{"formula": "BaTb2ZnO5", "sg": "Pnma", "xc": "r²SCAN", "B0 [GPa]": 140}
{"formula": "Ag(100) grown on KAuO₂(010)", "xc": "r2SCAN+rVV10", "remark": "this method failed a lab check: work of separation", "W_sep [J/m^2]": 0.298}
{"formula": "LiYAsH", "sg": "P4/nmm", "xc": "r2SCAN+rVV10", "shear modulus G [GPa]": 36, "Young's modulus (Y) [GPa]": 89}
{"formula": "intermetallic CaRhIn₄", "sg": "Pmma", "xc": "r²SCAN", "B0 [GPa]": 68}
{"formula": "Y₆PtO₁₂ (yttrium platinum oxide)", "sg": "R-3", "xc": "r²SCAN", "electronic density of states at the Fermi level N(EF) [per eV per atom]": 0.21}
{"formula": "Ru₇B₃ (ruthenium boride)", "sg": "P6₃mc", "xc": "r²SCAN", "average Bader volume per Ru atom [Å³]": 13.4, "average Bader volume per B atom [Å³]": 6.6}
{"formula": "ScCo2RuB", "sg": "P4/mmm", "xc": "r²SCAN", "μ_0M_s [T]": 0.36, "spin polarization at the Fermi level [%]": -70}
{"formula": "Ba₂CdB₆O₁₂", "sg": "R-3", "case": "conduction-band electrons", "xc": "HSE06 with spin–orbit coupling", "S at carrier concentration 1e+18 cm⁻³ and T = 300 K [μV/K]": -417, "S at carrier concentration 1e+19 cm⁻³ and T = 300 K [μV/K]": -225, "S at carrier concentration 1e+20 cm⁻³ and T = 300 K [μV/K]": -75}
{"formula": "Gd₃GaO₆ (gadolinium gallium oxide)", "sg": "Cmc2₁", "case": "at 300 K", "xc": "r²SCAN", "lattice thermal conductivity along the a axis [W m⁻¹ K⁻¹]": 4.9, "lattice thermal conductivity κl in the b direction [W m⁻¹ K⁻¹]": 4.0, "κL,c [W m⁻¹ K⁻¹]": 6.2, "expt.": "thermal conductivity 3.2 W/(m K) (polycrystal, 98% dense, 295 K, laser flash)"}
{"formula": "intermetallic La₂Zn₄In₃Ga", "sg": "P-4m2", "xc": "r²SCAN", "Vzz(La) [×10²¹ V/m²]": 5.32, "(Vxx − Vyy)/Vzz at the La site": 0.13, "abs(CQ) for La [MHz]": 26.5, "highest NQR transition frequency for La [MHz]": 5.67, "Vzz(Ga) [×10²¹ V/m²]": -6.56, "(Vxx − Vyy)/Vzz at the Ga site": 0.00}
{"formula": "Ba2Pd4PtBi3", "sg": "P-4m2", "xc": "r2SCAN+rVV10", "orbital-resolved DOS at EF for Ba 5d (eV⁻¹ per Ba atom)": 0.42, "orbital-resolved DOS at EF for Pd 4d (eV⁻¹ per Pd atom)": 0.38, "orbital-resolved DOS at EF for Pt 5d (eV⁻¹ per Pt atom)": 0.73, "orbital-resolved DOS at EF for Bi 6s (eV⁻¹ per Bi atom)": 0.037, "orbital-resolved DOS at EF for Bi 6p (eV⁻¹ per Bi atom)": 0.65}
{"formula": "CdBr₂/phosphorene vdW heterojunction", "xc": "r2SCAN+rVV10", "Eb [meV/Å²]": 12.7, "van der Waals gap [Å]": 3.57, "interfacial dipole [eV]": -0.0782}
{"formula": "NpBr₆Cl", "sg": "C2/m", "xc": "r2SCAN+rVV10", "energy offset ΔE to the next same-spin valence band [eV]": 0.00}
{"formula": "intermetallic TiAu₄", "sg": "Pnma", "case": "+1.5% biaxial strain in the (001) plane, other dimensions held", "xc": "PBEsol", "D(E) averaged from about 0.4 eV below to about 0.4 eV above EF [states/eV per atom]": 0.457, "energy difference ΔE with respect to the unstrained lattice [meV/atom]": 8.649, "average in-plane normal stress (+ tensile, − compressive) [GPa]": 5.320}
{"formula": "BiCuTe₂ (bismuth copper telluride)", "sg": "P3m1", "case": "temperature: 300", "xc": "r²SCAN", "lattice thermal conductivity along the most conductive direction at 300 K (BTE, r2SCAN) [W m⁻¹ K⁻¹]": 1.30, "average LTC at 300 K excluding isotope scattering, from r2SCAN Boltzmann transport calculations [W m⁻¹ K⁻¹]": 1.19, "proportion of heat-carrying phonon scattering due to four-phonon interactions in an r2SCAN BTE calculation at 300 K [%]": 13.7, "MFP below which phonons contribute 50% of κ_lat at 300 K (r²SCAN, BTE) [nm]": 32.2, "lattice thermal conductivity along the a axis at 300 K from the Boltzmann transport equation with r2SCAN [W m⁻¹ K⁻¹]": 1.30, "b-axis lattice thermal conductivity at 300 K from the Boltzmann transport equation with r2SCAN [W m⁻¹ K⁻¹]": 1.30}
{"formula": "Cs₂TlGaF₆ (cesium thallium gallium fluoride)", "sg": "Fm-3m", "xc": "r²SCAN", "Ga–F nearest-neighbor distance [Å]": 1.90, "Tl–F nearest-neighbor distance [Å]": 2.68, "Cs–F nearest-neighbor distance [Å]": 3.26}
{"formula": "Ir₄Zn₃Si (iridium zinc silicide)", "sg": "I4/mmm", "xc": "HSE06", "ΔEf [eV atom⁻¹]": -0.49}
{"formula": "SnS2O6F2", "sg": "P21/c", "xc": "r2SCAN+rVV10", "shear modulus G [GPa]": 11.3, "Young's modulus (Y) [GPa]": 28.6, "Poisson's ratio σ": 0.27, "crystallographic density Dx [g/cm3]": 3.38, "K [GPa]": 19.7, "A^U": 1.8}
{"formula": "ScSbTe₃", "sg": "Pnma", "xc": "r2SCAN+rVV10 shifted to the HSE06 gap", "calculated absorption onset relative to the band gap [eV]": 0.18, "photon energy at which the direct absorption coefficient reaches 10 μm⁻¹ [eV]": 1.90, "α_dir(589 nm) [per μm]": 25, "ideal solar cell efficiency for a 0.5 μm thick absorber with direct absorption only [%]": 28.8}
{"formula": "Ni2Rh6Pt", "sg": "C2/m", "xc": "r²SCAN", "ΔEf [eV atom⁻¹]": 0.01}
{"formula": "BaGaSb₃ (barium gallium antimonide)", "sg": "Cc", "xc": "r2SCAN+rVV10", "Vzz(Ba) [×10²¹ V/m²]": 7.39, "(Vxx − Vyy)/Vzz at the Ba site": 0.97, "abs(CQ) for Ba [MHz]": 42.2, "highest NQR transition frequency for Ba [MHz]": 24.2, "Vzz(Ga) [×10²¹ V/m²]": 3.31, "(Vxx − Vyy)/Vzz at the Ga site": 0.87}
{"formula": "Ti6ZnAl2", "sg": "C2/m", "xc": "r²SCAN", "Ti–Zn nearest-neighbor distance [Å]": 2.68, "Ti–Al nearest-neighbor distance [Å]": 2.75, "nearest-neighbour spacing d(Ti–Ti) [Å]": 2.76}
{"formula": "ScAlV₂O₆ (scandium aluminum vanadium oxide)", "sg": "P1", "xc": "r2SCAN+U and HSE06", "high-frequency dielectric constant": 4.50, "ionic contribution to the dielectric constant": 10.3, "refractive index (RI)": 2.12, "refractive index anisotropy (Δn)": 0.068, "sub-gap reflectivity R": 0.129, "αe [Å³ per formula unit]": 13.0}
{"formula": "Rb₂Li₂GeO₄ (001) surface", "sg": "P-1", "case": "terminated by Rb over O", "xc": "r²SCAN", "scalar surface stress ½ Tr f (positive if tensile) [N/m]": 0.8}
{"formula": "Sr2MgAu4Ge3", "sg": "C222", "case": "Ga substituting for Ge (4-fold site), 1 in 9", "xc": "PBEsol", "substitution energy [eV]": -0.05}
{"formula": "SrNi₅As₃ (strontium nickel arsenide)", "sg": "Cmcm", "xc": "r²SCAN", "B0 [GPa]": 133}
{"formula": "LiHoGe (lithium holmium germanide)", "sg": "P-62m", "case": "conduction-band electrons", "xc": "HSE06", "S at carrier concentration 1e+18 cm⁻³ and T = 900 K [μV/K]": -26, "S at carrier concentration 1e+19 cm⁻³ and T = 900 K [μV/K]": -29, "S at carrier concentration 1e+20 cm⁻³ and T = 900 K [μV/K]": -51, "S at carrier concentration 1e+21 cm⁻³ and T = 900 K [μV/K]": -37}
{"formula": "HfCo₆Si₄ (hafnium cobalt silicide)", "sg": "P-6m2", "xc": "r²SCAN", "Vzz(Hf) [×10²¹ V/m²]": -12.6, "(Vxx − Vyy)/Vzz at the Hf site": 0.00, "abs(CQ) for Hf [MHz]": 1023, "highest NQR transition frequency for Hf [MHz]": 219}
{"formula": "intermetallic Pt₃Bi₂", "sg": "Ibam", "xc": "r²SCAN", "spectral extent of optical hyperbolicity [eV]": 0.00, "average interband ε₂ between 800 and 2500 nm": 52}
{"formula": "intermetallic WPdNi₂", "sg": "I-4m2", "xc": "LDA", "D(E) averaged from about 0.2 eV below to about 0.2 eV above EF [states/eV per atom]": 0.633, "mean magnitude of the group velocity on the Fermi surface [10⁵ m/s]": 3.423}
{"formula": "amorphous Al2O3", "case": "Rh on Al's site, mean over sites", "xc": "HSE06", "remark": "this method missed its lab check; a learned potential made the glass", "ε_vert(+1→0) − E_VBM [eV]": 2.52, "energy separation from the vertical +1 → 0 level up to the conduction band edge [eV]": 2.94, "ε_vert(0→+1) − E_VBM [eV]": 0.16, "energy separation from the vertical 0 → +1 level up to the conduction band edge [eV]": 5.30, "ε_vert(0→-1) − E_VBM [eV]": 4.68, "energy separation from the vertical 0 → -1 level up to the conduction band edge [eV]": 0.79}
{"formula": "Ir₂Co₂SiGe", "sg": "P4/nmm", "case": "2 + 2 superlattice", "xc": "r²SCAN", "volume per atom [A^3/atom]": 12.9}